Calculated properties

HSE06 hybrid DFT predicts that Mn3Ga2O8 [C2/m] has a volume of 10.8 Å³ per atom.

r²SCAN+U gives CdNpF6 [Fm-3m] a volume of 21.2 Å³ per atom.

r2SCAN meta-GGA gives Sr2SnSiGe [Pm] a volume of 27.7 Å³ per atom.

r2SCAN meta-GGA gives ordered Ba0.5Ca0.5AuP [P-3m1] a volume of 23.1 Å³ per atom.

DFT (PBEsol) gives LiSr3CeMgCd4As7 [R3m] a volume of 24.7 Å³ per atom.

r2SCAN meta-GGA gives WMo2N3 [Cm] a volume of 10.9 Å³ per atom.

Experimentally, Y2SiO5 (C2/c) has a volume of 13.32 Å³/atom (diffraction). r2SCAN meta-GGA predicts that X2-yttrium oxyorthosilicate [C2/c] has a volume of 13.4 Å³ per atom.

r²SCAN+rVV10 gives MgRu2Se5 [Pmn21] a volume of 18.7 Å³ per atom.

r2SCAN meta-GGA gives Y3GaO6 [Cmc21] a volume of 13.3 Å³ per atom.

r2SCAN meta-GGA predicts that IrPdIn2 [Fm-3m] has a volume of 17.1 Å³ per atom.

MACE-MPA-0 (machine-learned potential) gives NiAl2 [Fm-3m] a volume of 15.2 Å³ per atom.

r2SCAN meta-GGA predicts that Ni2HfAl [P63/mmc] has a volume of 14.2 Å³ per atom.